DFT results

As measured, Li2O (Fm-3m) at ambient pressure has a bulk modulus of 82 GPa (300 K, from elastic constants by inelastic neutron scattering). Calculations on Li2O in Fm-3m (at 5 GPa) with DFT (PBEsol) yield a bulk modulus B0 of 103 GPa.
With r2SCAN+rVV10, from the Fermi surface, we obtain for Cl2 Ru3 Y4 in #139 a mean plasma energy ħω_p of 3.38 eV.
Calculations on Se1 Si1 Te1 in #9 with r2SCAN+rVV10 yield a volumetric mass density of 4.40 g/cm3, an energy above the lowest-energy combination of other phases of 20 meV/atom and a cohesive energy of 3.61 eV per atom.
Calculations on Na3Al3(BO3)4 in I-43d with DFT (r2SCAN) yield a ΔHf of -2.75 eV per atom.
Calculations on Ag1 In2 La1 Mg1 Ni1 in #63 with DFT (r2SCAN) yield a root-mean-square band velocity at EF of 3.91 10⁵ m/s and a plasma energy ratio max(ħω_p)/min(ħω_p) of 1.49.
With hybrid DFT (HSE06), we obtain for I6 Li2 Pd1 in #12 a calculated band gap of 1.46 eV.
With DFT (PBEsol), we obtain for C5 Er1 Nb4 in #166 an atomic volume of 11.6 A^3/atom.
With vdW-DF3-opt2, we obtain for Au1 Cs1 Se3 in #15 a volumetric mass density of 6.16 g/cm3.
Experiment gives Ag3PS4 (Pmn21) an optical gap of 2.43 eV (at room temperature, by diffuse reflectance). Calculations on Ag3PS4 in I-42m with DFT (r2SCAN) yield a calculated band gap of 1.41 eV.
Calculations on K1 O3 Ta1 in #221 ((001) biaxial strain, ε∥ = +2.4%, ε⊥ = 0) with PET-OMat-S (machine-learned potential) yield a ΔE vs. the undeformed cell of 20.84 meV/atom and a half-trace of the in-plane stress tensor (compression negative) of 9.985 GPa.
Calculations on Ba1 Ga2 In2 in #139 with DFT (PBEsol) yield an atomic volume of 25.1 A^3/atom.
With r2SCAN+U, we obtain for Cu4 Mn3 O8 in #139 a volumetric mass density of 4.71 g/cm3, an energy above the lowest-energy combination of other phases of 120 meV/atom and a DOS at EF of 0.03 per eV per atom.
Calculations on Ba6 Mn2 O18 Pd1 Te3 in #71 with r2SCAN+U (remark: the magnetic order is undecided) yield a largest atom-resolved magnetic moment of 4.20 μ_B, a magnetisation μ0M of 0.22 T and a FM stabilisation energy against the most favourable competing order of 0.0 meV per magnetic atom.
Calculations on L12 ScAl3 with DFT (LDA) yield an atomic volume of 16.3 A^3/atom.
With DFT (PBEsol), we obtain for Co1 Cu1 Si4 in #123 an atomic volume of 13.3 A^3/atom.
Calculations on Na3 Tb1 Tl4 in #119 with DFT (PBEsol) yield a full-QHA αV/3 at room temperature (PBEsol) of 29.2 ppm/K, a degree of compensation of positive thermal expansion by NTE modes at room temperature, calculated with PBEsol of 0.0 % and an isentropic temperature-pressure coefficient (PBEsol, 300 K) of 14.1 K/GPa.
Calculations on Br2 Hg1 Mg1 in #166 with hybrid DFT (HSE06) yield a calculated band gap of 2.79 eV.
Calculations on Sc5InN6 in Cmmm with DFT (PBE) (remark: without LO-TO splitting) yield a highest-frequency Γ mode without LO–TO splitting of 568 cm-1.
With DFT (r2SCAN), we obtain for Ge1 Ta1 in #194 (remark: doubtful) an average band velocity magnitude at EF of 3.855 10⁵ m/s.
Calculations on rock salt CsI with DFT (r2SCAN) yield a net magnetization of 0.00 Bohr magnetons per atom.
With r2SCAN+rVV10, we obtain for Cl1 Pd1 Se1 in #131 a plasma frequency along the direction where it is highest of 7.67 eV and an ωp,max/ωp,mid of 7.5.
In experiments on unstrained Rb2Se (Fm-3m), the density is 3.22 g/cm³. With DFT (r2SCAN), we obtain for antifluorite Rb2Se (+1.5% biaxial strain parallel to (001)) a volumetric mass density of 3.122 g/cm3, a mean nearest-neighbour distance of 3.508 Å, a shortest Rb nearest-neighbour distance of 3.508 Å, a d_max from Rb to its first coordination shell of 3.508 Å and an εzz (z normal to the (001) plane) of -1.159 %.
With the Wannier-Mott model (on r2SCAN's masses and permittivity), we obtain for TiNb2ON4 in Cmcm an exciton Bohr radius (Wannier-Mott model) of 13.2 Å and an exciton binding energy in the hydrogenic Wannier model of 0.056 eV.
Calculations on Sc2Rh6C in Fm-3m with linear response in PBEsol yield an electron-phonon interaction constant λ of 0.24.